Calculated properties

## AlPdLaSi2 (I-4m2)
r2SCAN results
Fermi-level DOS projected onto La 5d orbitals (per eV per La atom): 0.30
Fermi-level DOS projected onto La 4f orbitals (per eV per La atom): 0.13
Fermi-level DOS projected onto Pd 4d orbitals (per eV per Pd atom): 0.14
Fermi-level DOS projected onto Al 3p orbitals (per eV per Al atom): 0.076
Fermi-level DOS projected onto Si 3p orbitals (per eV per Si atom): 0.19

## Mn6DyGe6 (P6/mmm)
r2SCAN results
mean ε2 over 800–2500 nm (interband only, no Drude term): 34

## AgGaSnS4 (I-4), at 300 K
r²SCAN+rVV10 results
phonon thermal conductivity (κph): 2.6 W/m-K
isotope-pure lattice thermal conductivity (LTC): 2.6 W/m-K
phonon thermal conductivity for a grain size of 100 nm: 1.6 W/m-K
lattice thermal diffusivity αL: 1.6 mm²/s
isochoric heat capacity per unit volume: 1.59 MJ/(m³ K)
heat-capacity-weighted anharmonic linewidth (% of frequency): 1.5

## ThRb2F6 (P-62m), valence-band holes
r²SCAN + SOC results
remark: The holes are so heavy that they may hop rather than move in bands, which the calculation assumes
maximum power factor divided by relaxation time at room temperature: 12 ×10¹⁰ W/(m K² s)
maximum power factor divided by relaxation time at 600 K: 14 ×10¹⁰ W/(m K² s)
maximum power factor divided by relaxation time at 900 K: 14 ×10¹⁰ W/(m K² s)

## thallic iodate (R-3)
r²SCAN+rVV10 results
E_above_hull: 0.0 meV atom⁻¹
crystal binding energy relative to isolated atoms: 2.93 eV per atom
ρ: 6.13 g/cc
spin-orbit-corrected formation energy per atom: -0.416 eV per atom

## Ga4IrY (Pmma)
r2SCAN results
real dielectric function ε1(633 nm): 7.3
imaginary permittivity ε″ at 633 nm: 32

## W2TiCr2N5 (P3m1), P3m1 order with 10% unlike pairs
r2SCAN results
net spin moment: 0.2 μB per atom

## V6PtMg (Pm-3)
r2SCAN results
remark: doubtful
λep: 0.969
electron mean free path λ (300 K): 1.054 nm

## hexagonal FeLuO3 (P63cm)
r²SCAN+U results
maximum on-site magnetic moment: 3.86 μ_B
saturation magnetisation μ_0M_s: 0.00 T
min(E_non-FM) − EFM: -144 meV per magnetic atom
measured: ordered moment = 2.84 μB (for Fe, at 6 K, by neutron diffraction, on a bulk sol-gel sample); FeLuO3 (Pnma): saturation magnetisation = 0.0119 T (orthoferrite, weak net moment)

## ReNbTa2Se8 (Pmm2)
HSE06 results
calculated bandgap energy: 0.0 eV

## Ca3Cu2In7 (R-3m)
r2SCAN results
real dielectric function ε1(633 nm): -11
imaginary permittivity ε″ at 633 nm: 20

## Pb2SiTeSe3 (P21/m)
HSE06 results
calculated bandgap energy: 1.6 eV

## Ru4YSi6 (I-42m)
PBEsol+DMFT results
max. long-lived d moment (PM state): 0.055 μ_B
maximum short-time (τ = 0) d-shell moment: 1.418 μ_B
quasiparticle mass enhancement factor m*/mb: 1.067

## Pb3Si5 (I-42m), on the lattice of Sn3Si5
HSE12 results
calculated bandgap energy: 0.8 eV

## Cd(10-10)–PdSe2 monolayer interface
r²SCAN+rVV10 results
vacuum level with the sheet relative to that without it: 0.420 eV

## montroydite (mercury monoxide) (Pnma), -2% biaxial strain in the (001) plane
HSE06+D3 results
remark: without LO-TO splitting
maximum zone-center phonon frequency (no LO-TO splitting): 611 cm-1

## Ga2ZnAu2Y (P-3m1)
r2SCAN results
hyperbolic spectral bandwidth Δ(ħω): 0.00 eV
mean ε2 over 800–2500 nm (interband only, no Drude term): 34

## LaScO3/CaSnO3 on KTaO3(001)
a dielectric-dependent hybrid + SOC results
remark: this method failed a lab check: barrier for electrons
conduction band offset Ec(second layer) − Ec(first layer): -2.20 eV

## Mn3VSb2(PO4)6 (R3)
r²SCAN+U results
5p-projected electron count per Sb site in the occupied bands: 1.3
mean energy of the filled antimony 5p states measured from the valence band edge: -5.49 eV
3p-projected electron count per P site in the occupied bands: 1.0
mean energy of the filled phosphorus 3p states measured from the valence band edge: -6.37 eV
2p-projected electron count per O site in the occupied bands: 5.0
mean energy of the filled oxygen 2p states measured from the valence band edge: -4.26 eV

## FeYCsS3 (P21/m)
r²SCAN+rVV10 shifted to the HSE06 gap results
long-wavelength index of refraction: 2.18
high-frequency dielectric constant ε∞: 4.74
real refractive index (589 nm): 2.61
optical birefringence (λ → ∞): 0.388
energy at which direct absorption first reaches 1 per micrometre: 2.24 eV

## aluminum(III) oxide (Pbca), at 600 K
r2SCAN results
phonon frequency below which 50% of the heat is carried: 152 cm-1
phonon frequency below which 90% of the heat is carried: 404 cm-1

## Ga6Sc2La (P6/mmm)
r2SCAN results
wavelength of the reflectance dip: 440 nm
reflectivity at the bottom of the spectral dip: 44 %

## non-crystalline Al–Si–O (25 at.% Al, 12.5 at.% Si and 62.5 at.% O), hydrogen in an interstitial position, mean over sites, Fermi level at the valence band's top, against H2 molecules
r2SCAN results
remark: the same calculation in HSE06 failed its lab check; a learned potential made the glass
defect formation energy (q = +1): -2.19 eV
defect formation energy (q = 0): 1.93 eV
defect formation energy (q = -1): 3.70 eV

## half-Heusler PtScSb
r²SCAN + SOC results
remark: The undoped crystal's own electrons and holes change the coefficient by 10 μV/K or more up to 10¹⁸ per cm³ at 600 K and up to 10¹⁹ at 900 K, and the second set's often at heavier doping and lower temperature too. Those values hang on the gap, and on giving electrons and holes the same relaxation time. HSE06 gives these bands a gap of 0.79 eV
thermopower S (undoped, T = 300 K): 548 uV/K
thermopower S (undoped, T = 600 K): 244 uV/K
thermopower S (undoped, T = 900 K): 150 uV/K

## MoAgLiCl6 (P-31c)
r²SCAN+U results
saturation magnetisation μ_0M_s: 0.11 T

## RhY3Si2 (Pnma), (001) face, top layer Y, then Si
r2SCAN results
vertical relaxation of surface yttrium (negative towards the centre of the slab): -0.09 Å

## SnCdPbS3 (P3m1), (11-20) face, 8.1 Å film
PBEsol+D3 results
remark: doubtful: it includes the strain energy of another functional's geometry
surface energy: 0.7 J m-2

## MnB2I8 (C2/m)
r²SCAN+U+rVV10 results
Mn spin moment magnitude (with SOC): 4.58 μ_B

## C17H17N3O2S (P21)
r²SCAN+rVV10 results
energy separation between the two highest valence bands: 0.00 eV

## Cr2Ga2Bi2O9 (Pbam)
r²SCAN+U results
absolute value of the nuclear quadrupole coupling constant of gallium: 16.4 MHz
highest ν_NQR(Ga): 8.29 MHz
main component Vzz of the EFG tensor at Cr: 1.27 ×10²¹ V/m²
Cr quadrupolar asymmetry parameter ηQ: 0.82
absolute value of the nuclear quadrupole coupling constant of chromium: 4.62 MHz
highest ν_NQR(Cr): 2.55 MHz

## PbZn2HgSe2Te2 (Cm)
PBEsol results
lowest optical phonon frequency at Γ (imaginary shown as negative): 21.51 cm-1

## Ti3Mn2 (P4/mmm)
r2SCAN results
⟨q_Bader⟩(Ti): 0.80 e
⟨q_Bader⟩(Mn): -1.20 e